Calculations on B2AsSb (No. 160) with PET-OMat-S (machine-learned potential) yield a mean lattice thermal conductivity at 300 K of 252.1 W/(m K), a lattice thermal conductivity across the c axis at 300 K of 291.5 W/(m K), a lattice thermal conductivity along the c axis at 300 K of 173.4 W/(m K) and a mean lattice thermal conductivity at 300 K with a single isotope of each element of 312.3 W/(m K).
Calculations on rock-salt lead telluride with GGA-PBEsol yield a mean lattice thermal conductivity at 300 K of 2.635 W/(m K) and a mean lattice thermal conductivity at 300 K with a single isotope of each element of 2.648 W/(m K). Experiment gives it a thermal conductivity of 2.3 W/(m K) (altaite, 298 K).
With GGA-PBEsol, we obtain for ordered Sr0.5Ca0.5S (No. 123) a mean lattice thermal conductivity at 300 K of 10.31 W/(m K), a lattice thermal conductivity across the c axis at 300 K of 10.71 W/(m K), a lattice thermal conductivity along the c axis at 300 K of 9.530 W/(m K) and a mean lattice thermal conductivity at 300 K with a single isotope of each element of 10.50 W/(m K).
Calculations on cubic aluminum phosphide (-1% biaxial strain in the (001) plane) with PET-MAD-S 1.6 (machine-learned potential) yield a mean lattice thermal conductivity at 300 K of 118.5 W/(m K), a lattice thermal conductivity across the c axis at 300 K of 115.7 W/(m K), a lattice thermal conductivity along the c axis at 300 K of 123.9 W/(m K) and a mean lattice thermal conductivity at 300 K with a single isotope of each element of 118.5 W/(m K). Measurements on unstrained AlP (zincblende, F-43m) find a thermal conductivity of 0.9 W/(cm K) and a thermal conductivity of 90 W/(m K) (298 K).
Calculations on GaAlBAs3 (P3m1) (+1% biaxial strain in the (11-20) plane) with PET-OMat-S (machine-learned potential) yield a mean lattice thermal conductivity at 300 K of 17.95 W/(m K), a lattice thermal conductivity across the c axis at 300 K of 18.98 W/(m K), a lattice thermal conductivity along the c axis at 300 K of 15.89 W/(m K) and a mean lattice thermal conductivity at 300 K with a single isotope of each element of 18.19 W/(m K).
Calculations on zinc-blende gallium arsenide (No. 216) (at 2 GPa) with PET-OMAD-S (machine-learned potential) yield a mean lattice thermal conductivity at 300 K of 34.43 W/(m K) and a mean lattice thermal conductivity at 300 K with a single isotope of each element of 35.10 W/(m K). In the lab, GaAs (F-43m) at ambient pressure shows a thermal conductivity of 46 W/(m K) (typical value).
Calculations on ordered AlP0.5Sb0.5 (No. 156) with PET-OMat-S (machine-learned potential) yield a mean lattice thermal conductivity at 300 K of 26.37 W/(m K), a lattice thermal conductivity across the c axis at 300 K of 30.04 W/(m K), a lattice thermal conductivity along the c axis at 300 K of 19.04 W/(m K) and a mean lattice thermal conductivity at 300 K with a single isotope of each element of 26.80 W/(m K).
Calculations on zinc-blende MgSe (F-43m) with PET-OMAD-S (machine-learned potential) yield a mean lattice thermal conductivity at 300 K of 11.59 W/(m K) and a mean lattice thermal conductivity at 300 K with a single isotope of each element of 12.14 W/(m K).
With PET-OMat-S (machine-learned potential), we obtain for 3C-SiC (F-43m) (at 6 GPa) a mean lattice thermal conductivity at 300 K of 498.5 W/(m K) and a mean lattice thermal conductivity at 300 K with a single isotope of each element of 588.9 W/(m K). Experimentally, SiC (β, F-43m) at ambient pressure has a thermal conductivity of 4.9 W/(cm K).
With PET-MAD-S 1.6 (machine-learned potential), we obtain for cubic gallium phosphide a mean lattice thermal conductivity at 300 K of 95.50 W/(m K) and a mean lattice thermal conductivity at 300 K with a single isotope of each element of 104.8 W/(m K). In experiments on it, the thermal conductivity is 110 W/(m K) (300 K).
Calculations on B3AlN4 (No. 156) with PET-MAD-S 1.6 (machine-learned potential) yield a mean lattice thermal conductivity at 300 K of 156.6 W/(m K), a lattice thermal conductivity across the c axis at 300 K of 184.8 W/(m K), a lattice thermal conductivity along the c axis at 300 K of 100.0 W/(m K) and a mean lattice thermal conductivity at 300 K with a single isotope of each element of 173.7 W/(m K).
With PET-MAD-S 1.6+D3(BJ) (machine-learned potential), we obtain for ordered Mg0.5Zn0.5Se (No. 156) (+1% biaxial strain in the (0001) plane) a mean lattice thermal conductivity at 300 K of 14.68 W/(m K), a lattice thermal conductivity across the c axis at 300 K of 15.41 W/(m K), a lattice thermal conductivity along the c axis at 300 K of 13.23 W/(m K) and a mean lattice thermal conductivity at 300 K with a single isotope of each element of 15.77 W/(m K).
Calculations on Al3BP4 (No. 215) with PET-OMat-S (machine-learned potential) yield a mean lattice thermal conductivity at 300 K of 69.38 W/(m K) and a mean lattice thermal conductivity at 300 K with a single isotope of each element of 69.59 W/(m K).
Calculations on CaMg2As2 (No. 164) with PET-OMAD-S (machine-learned potential) yield a mean lattice thermal conductivity at 300 K of 5.284 W/(m K), a lattice thermal conductivity across the c axis at 300 K of 5.548 W/(m K), a lattice thermal conductivity along the c axis at 300 K of 4.758 W/(m K) and a mean lattice thermal conductivity at 300 K with a single isotope of each element of 5.335 W/(m K).
With PET-OMat-S+D3(BJ) (machine-learned potential), we obtain for tetragonal BaO2 (I4/mmm) (at 10 GPa) a mean lattice thermal conductivity at 300 K of 10.88 W/(m K), a lattice thermal conductivity across the c axis at 300 K of 11.67 W/(m K), a lattice thermal conductivity along the c axis at 300 K of 9.313 W/(m K) and a mean lattice thermal conductivity at 300 K with a single isotope of each element of 10.95 W/(m K).
With PET-OMat-S (machine-learned potential), we obtain for wurtzite cadmium selenide (No. 186) a mean lattice thermal conductivity at 300 K of 8.485 W/(m K), a lattice thermal conductivity across the c axis at 300 K of 7.956 W/(m K), a lattice thermal conductivity along the c axis at 300 K of 9.543 W/(m K) and a mean lattice thermal conductivity at 300 K with a single isotope of each element of 8.657 W/(m K). In the lab, it shows a thermal conductivity of 9 W/(m K) (300 K, approximate), a thermal conductivity of 6.2 W/(m K) (hexagonal, point group 6mm, single crystal, in the basal plane, 293 K) and a thermal conductivity of 6.9 W/(m K) (hexagonal, single crystal, along c, undoped).
With PET-MAD-S 1.6 (machine-learned potential), we obtain for Mg2GeO4 (Fd-3m) (+0.75% biaxial strain in the (001) plane) a mean lattice thermal conductivity at 300 K of 29.59 W/(m K), a lattice thermal conductivity across the c axis at 300 K of 29.59 W/(m K), a lattice thermal conductivity along the c axis at 300 K of 29.59 W/(m K) and a mean lattice thermal conductivity at 300 K with a single isotope of each element of 30.80 W/(m K).
Calculations on delafossite ScCuO2 (No. 166) (at 2.5 GPa) with GGA-PBEsol (remark: doubtful) yield a mean lattice thermal conductivity at 300 K of 13.03 W/(m K), a lattice thermal conductivity across the c axis at 300 K of 13.27 W/(m K), a lattice thermal conductivity along the c axis at 300 K of 12.54 W/(m K) and a mean lattice thermal conductivity at 300 K with a single isotope of each element of 13.15 W/(m K).
Calculations on cubic BaF2 (Fm-3m) (-1% biaxial strain in the (111) plane) with PET-OMat-S (machine-learned potential) yield a mean lattice thermal conductivity at 300 K of 5.817 W/(m K), a lattice thermal conductivity across the c axis at 300 K of 5.939 W/(m K), a lattice thermal conductivity along the c axis at 300 K of 5.573 W/(m K) and a mean lattice thermal conductivity at 300 K with a single isotope of each element of 5.830 W/(m K). Experimentally, unstrained BaF2 (fluorite, Fm-3m) has a thermal conductivity of 0.12 W/(cm K) (single crystal, 273 K) and a thermal conductivity of 12 W/(m K) (300 K).
Calculations on zinc-blende boron phosphide with PET-MAD-S 1.6 (machine-learned potential) yield a mean lattice thermal conductivity at 300 K of 452.8 W/(m K) and a mean lattice thermal conductivity at 300 K with a single isotope of each element of 498.9 W/(m K). When BP (F-43m) is measured, the thermal conductivity is 350 W/(m K) (300 K).
With PET-OMAD-S (machine-learned potential), we obtain for GaAl2SbAs2 (No. 119) (remark: doubtful) a mean lattice thermal conductivity at 300 K of 26.96 W/(m K), a lattice thermal conductivity across the c axis at 300 K of 30.15 W/(m K) and a mean lattice thermal conductivity at 300 K with a single isotope of each element of 27.31 W/(m K).
Calculations on ordered Sc0.5Al0.5N (No. 160) with PET-OMat-S+D3(BJ) (machine-learned potential) yield a mean lattice thermal conductivity at 300 K of 81.28 W/(m K), a lattice thermal conductivity across the c axis at 300 K of 94.66 W/(m K), a lattice thermal conductivity along the c axis at 300 K of 54.51 W/(m K) and a mean lattice thermal conductivity at 300 K with a single isotope of each element of 81.35 W/(m K).